Calculated properties

Within r²SCAN+U, trigonal SrMnSbO6 in P312 is found to have a field gradient Vzz (Sr) of -5.44 ×10²¹ V/m², a field gradient's asymmetry (Sr) of 0.00, a quadrupole coupling size (Sr) of 40.1 MHz, a highest NQR line (Sr) of 6.69 MHz, a field gradient Vzz (Mn) of -1.63 ×10²¹ V/m² and a field gradient's asymmetry (Mn) of 0.00.
Within r²SCAN, triclinic La27Ir17Zn in P1 (remark: the magnetic order is undecided) is found to have a largest atomic moment of 0.03 μB, a magnetisation of 0.02 T and a size of the spin polarisation at Fermi level of 8 %.
tetragonal Hf2Ni2AlSb in I-42d was studied in r²SCAN+SOC (remark: The undoped crystal's own electrons and holes change the coefficient by 10 μV/K or more up to 10¹⁹ per cm³ at 600 K and up to 10²⁰ at 900 K, and the second set's often at heavier doping and lower temperature too. Those values, of which some even have their sign reversed, hang on the gap, and on giving electrons and holes the same relaxation time. HSE06 gives these bands a gap of 0.59 eV), where its undoped conductivity over relaxation time (a, 300 K) equals 4.2e-05 ×10¹⁸ per Ω m s, its undoped conductivity over relaxation time (a, 600 K) equals 0.047 ×10¹⁸ per Ω m s, its undoped conductivity over relaxation time (a, 900 K) equals 0.62 ×10¹⁸ per Ω m s, its undoped conductivity over relaxation time (c, 300 K) equals 2.8e-05 ×10¹⁸ per Ω m s, its undoped conductivity over relaxation time (c, 600 K) equals 0.038 ×10¹⁸ per Ω m s and its undoped conductivity over relaxation time (c, 900 K) equals 0.52 ×10¹⁸ per Ω m s.
V4CN in C2/m was studied in r²SCAN, where its net magnetic moment equals 0.00 μB per atom.
Within r²SCAN, SrTiN2O8 in C2/c (-1.2% biaxial strain in the (100) plane) is found to have a longest distance from Sr to its first shell of neighbours of 2.727 Å and a strain normal to the (100) plane of 0.972 %.
Within r²SCAN+rVV10, rhombohedral Ge2S3 in R-3 (uniaxial [0001] strain of +2%, laterally clamped) (remark: without LO-TO splitting) is found to have a highest zone-center phonon frequency of 315 cm⁻¹.
orthorhombic Fe5Ge in Cmmm was studied in r²SCAN, where its unscreened plasma energy of free electrons equals 5.14 eV, its least unscreened plasma energy over polarisations equals 5.05 eV, its lowest plasmon equals 17.83 eV, its plasmonic quality −ε1/ε2 at 633 nm equals 0.22, its sunlight absorbed by an opaque piece equals 38 % and its daylight through a 10 nm film equals 26 %.
tetragonal BaSrLaCa3 in I4/mmm was studied in PET-OMat-S (machine-learned potential), where its volume equals 46.1 Å³ per atom.
monoclinic CuInHfS3 in P21/m was studied in r²SCAN, where its hole mass (along b) equals 0.77 m_e, its hole mass (along [101]) equals 2.1 m_e and its hole mass (at 4° from [10−1]) equals 17 m_e.
cubic CaSnS2 in Fd-3m was studied in r²SCAN, where its hole mass (harmonic mean over directions) equals 0.533 m_e and its energy relative to the P4/mmm order equals 45.17 meV/atom.
Within r²SCAN+SOC, monoclinic Hg3TeSe2 in Cc (remark: The undoped crystal's own electrons and holes change the coefficient by 10 μV/K or more up to 10¹⁹ per cm³ at 300 K, up to 10²⁰ at 600 K and up to 10²⁰ at 900 K, and the second set's often at heavier doping and lower temperature too. Those values, of which some even have their sign reversed, hang on the gap, and on giving electrons and holes the same relaxation time. r2SCAN can close a real gap. HSE06 gives these bands a gap of 0.01 eV) is found to have a undoped conductivity over relaxation time (third, 300 K) of 0.69 ×10¹⁸ per Ω m s, a undoped conductivity over relaxation time (third, 600 K) of 2.0 ×10¹⁸ per Ω m s and a undoped conductivity over relaxation time (third, 900 K) of 3.6 ×10¹⁸ per Ω m s.
In the lab, CaO2 (I4/mmm) shows a density of 3.23 g/cm³. CaO2 in C2/c was studied in r²SCAN, where its shear modulus equals 47.5 GPa, its Young's modulus equals 123 GPa, its Poisson ratio equals 0.29, its density equals 3.15 g/cm³, its hydrostatic bulk modulus equals 98.6 GPa and its universal anisotropy index equals 0.27.
As measured, TiO2 (Pbca) has a volume of 10.72 Å³/atom (diffraction). Within r²SCAN, brookite titania in Pbca is found to have a volume of 10.7 Å³ per atom.
Within r²SCAN, Zr2RuSi2 in C2/m is found to have an elastic constant (C44) of 113 GPa, an elastic constant (C55) of 101 GPa, an elastic constant (C66) of 114 GPa, an elastic constant (C15) of -7.1 GPa, an elastic constant (C25) of 7.3 GPa and an elastic constant (C35) of 15.2 GPa.
Within r²SCAN, Ba4MgSbO8 in Cmmm is found to have a plasma frequency of 1.19 eV, a rms Fermi velocity of 1.66 ×10⁵ m/s, a resistivity times mean free path of 67.8 ×10⁻¹⁶ Ω m², a lowest plasma frequency of 0.40 eV, a highest plasma frequency of 1.94 eV and a resistivity times mean free path along best axis of 28.3 ×10⁻¹⁶ Ω m².
Within r²SCAN, monoclinic La2Pd2Ge in C2/c is found to have a states at the Fermi level of 0.24 per eV per atom.